Computed values

Crystal	Space group	measured	Method	Remark	Result
glassy Si<sub>0.79</sub>P<sub>0.15</sub>Al<sub>0.06</sub>O<sub>x</sub>	-	-	r²SCAN+rVV10	a learned potential made the glass; the cells have voids; this method failed its lab check; its conductivities tend to be low	harmonic Allen-Feldman heat conductivity at 300 K 0.899 W m-1 K-1; thermal diffusivity (300 K) 0.529 mm²/s
BiIn<sub>2</sub>SnTe<sub>4</sub>	No. 10	-	r²SCAN+rVV10	-	N(E<sub>F</sub>) including spin-orbit coupling 0.40 per eV per atom
La3AlC	Pm-3m	-	DFT-r2SCAN	-	density of states at the Fermi level 0.62 per eV per atom
Al<sub>2</sub>Se<sub>3</sub>	No. 9	band gap = 3.1 eV	DD-RSH-CAM	-	theoretical DD-RSH-CAM band gap 3.49 eV